Simulation summary

| Crystal | Symmetry | Case | Functional | Remark | Result | observed |
|---|---|---|---|---|---|---|
| Ga₂ZnPd₄Sc | P4/mmm | - | LDA | - | DOS near EF (about ±0.2 eV) 0.505 states/eV per atom | - |
| WReS4 | Cm | sheet, 2 layers | r²SCAN+D3(BJ) | - | DOS near EF (about ±0.2 eV) 0.472 states/eV per atom | - |
| Au₂Nb₃ | I4/mmm | +1% biaxial strain in the (001) plane, other dimensions held | TM | - | DOS near EF (about ±0.2 eV) 0.682 states/eV per atom | - |
| BiAu₂AgSr₄ | R3̄m | - | SOGGA11 | - | DOS near EF (about ±0.2 eV) 0.459 states/eV per atom | - |
| MgPd2Ga | P4/mmm | - | SCAN | - | DOS near EF (about ±0.2 eV) 0.436 states/eV per atom; mean Fermi velocity ⟨vF⟩ 6.526 10⁵ m/s | - |
| AgNi₂Sc₃ | P4/mmm | - | HSE06 | - | DOS near EF (about ±0.2 eV) 0.464 states/eV per atom | - |
| VMoCr₂N₄ | P3m1 | +2.4% biaxial strain in the (0001) plane, other dimensions held | TM | - | DOS near EF (about ±0.2 eV) 0.575 states/eV per atom; strain energy 23.09 meV/atom; half-trace of the in-plane stress tensor (compression negative) 17.16 GPa | - |
| lutetium polonide (LuPo) | P6₃/mmc | - | r2SCAN | - | DOS near EF (about ±0.2 eV) 0.652 states/eV per atom; VRH shear modulus G 27.41 GPa; VRH Young's modulus 70.81 GPa; C11 90.30 GPa; C12 38.49 GPa; C13 39.05 GPa | - |
| VAu3 | I4/mmm | - | LDA | not the ground state | DOS near EF (about ±0.2 eV) 1.214 states/eV per atom; mean Fermi velocity ⟨vF⟩ 1.982 10⁵ m/s; spin polarization near the Fermi level 56.07 %; largest local magnetic moment (spin contribution) 1.845 μB | - |
| ZrPd2Cu | I4/mmm | - | BEEF-vdW | - | DOS near EF (about ±0.2 eV) 0.408 states/eV per atom; mean Fermi velocity ⟨vF⟩ 5.057 10⁵ m/s | - |
| Pb2HfNbO6 | Fm-3m | - | rSCAN | - | DOS near EF (about ±0.2 eV) 0.431 states/eV per atom | - |
| ZnPt₂LaSi₂ | P3̄m1 | - | AM05 | - | DOS near EF (about ±0.2 eV) 0.458 states/eV per atom | - |
| Al₃Cu | P4/nmm | on the lattice of AgAl3 | PBEsol | - | DOS near EF (about ±0.2 eV) 0.363 states/eV per atom | - |
| Nb₅Se₄ | I4/m | +3% biaxial strain in the (110) plane, other dimensions held | r2SCAN | - | DOS near EF (about ±0.2 eV) 0.540 states/eV per atom; strain energy 27.98 meV/atom; half-trace of the in-plane stress tensor (compression negative) 7.086 GPa | - |
| nickel (Ni) | - | - | r2SCAN | - | DOS near EF (about ±0.2 eV) 1.284 states/eV per atom; mean Fermi velocity ⟨vF⟩ 3.407 10⁵ m/s; spin polarization near the Fermi level -78.15 %; largest local magnetic moment (spin contribution) 0.739 μB | ordered moment 0.6 μB (for Ni, reduced to saturation at 0 K) |
| A15 columbium | - | - | AM05 | - | DOS near EF (about ±0.2 eV) 1.464 states/eV per atom | - |
| CuAgLaY | F4̄3m | - | PBEsol | - | DOS near EF (about ±0.2 eV) 0.856 states/eV per atom; VRH shear modulus G 22.29 GPa; VRH Young's modulus 60.17 GPa; C11 93.54 GPa; C12 53.08 GPa; C44 23.79 GPa | - |
| Ni₂HfAs₂ | P3̄m1 | (112̄0) slab, 5.9 Å film | PBEsol | - | DOS near EF (about ±0.2 eV) 0.661 states/eV per atom | - |
| rhombohedral lanthanum iron oxide | - | +2.4% biaxial strain in the (0001) plane | AM05 | - | DOS near EF (about ±0.2 eV) 0.567 states/eV per atom; spin polarization near the Fermi level -51.89 %; largest local magnetic moment (spin contribution) 3.336 μB | unstrained LaFeO3 (orthorhombic perovskite, Pnma): ordered moment 4.6 μB (for Fe) |
| BiPb₂Sr | P4/mmm | -0.8% biaxial strain in the (110) plane | sX-LDA | - | DOS near EF (about ±0.2 eV) 0.526 states/eV per atom; mean Fermi velocity ⟨vF⟩ 6.294 10⁵ m/s | - |
| TiCu2Si | F-43m | - | LAK | - | DOS near EF (about ±0.2 eV) 0.547 states/eV per atom; mean Fermi velocity ⟨vF⟩ 3.483 10⁵ m/s | - |
| Zr3IrGa5 | P-62m | - | MS-PBEl | - | DOS near EF (about ±0.2 eV) 0.390 states/eV per atom | - |
| CuCd₅ | P4/mmm | - | r2SCAN | - | DOS near EF (about ±0.2 eV) 0.347 states/eV per atom | - |
| Al₄Ni₅Hf | P4/mmm | - | LDA | - | DOS near EF (about ±0.2 eV) 0.592 states/eV per atom | - |
| Hf₅Mg | P6̄2m | on the lattice of MgAg5 | OFR2 | - | DOS near EF (about ±0.2 eV) 0.764 states/eV per atom | - |
| HfU₂ | P6/mmm | - | PBEsol+SOC | - | DOS near EF (about ±0.2 eV) 1.833 states/eV per atom | - |
| TiGa7 | Fm-3m | +1% biaxial strain in the (001) plane, other dimensions held | HSE06 | - | DOS near EF (about ±0.2 eV) 0.498 states/eV per atom; strain energy 1.744 meV/atom; half-trace of the in-plane stress tensor (compression negative) 1.565 GPa | - |
| Ti₃WC₄ | Pmm2 | - | LDA | - | DOS near EF (about ±0.2 eV) 0.784 states/eV per atom | - |
| nickel disilicide (NiSi₂) | Fm3̄m | - | HSE06 | - | DOS near EF (about ±0.2 eV) 0.239 states/eV per atom; mean Fermi velocity ⟨vF⟩ 7.614 10⁵ m/s | - |
| Ga₂Ti₄VTa | I4/mmm | -1% biaxial strain in the (001) plane | r2SCAN | - | DOS near EF (about ±0.2 eV) 1.022 states/eV per atom; spin polarization near the Fermi level -9.15 %; largest local magnetic moment (spin contribution) 1.940 μB; strain energy 0.966 meV/atom; half-trace of the in-plane stress tensor (compression negative) -0.720 GPa | - |
| Al₂CuRuCo | P4mm | +3.6% shear strain between [001] and [100] | LDA | - | DOS near EF (about ±0.2 eV) 0.709 states/eV per atom | - |
| Ni₃IrV₄ | R3̄m | at 6 GPa | PBEsol | - | DOS near EF (about ±0.2 eV) 1.174 states/eV per atom; spin polarization near the Fermi level -15.99 %; largest local magnetic moment (spin contribution) 0.379 μB | - |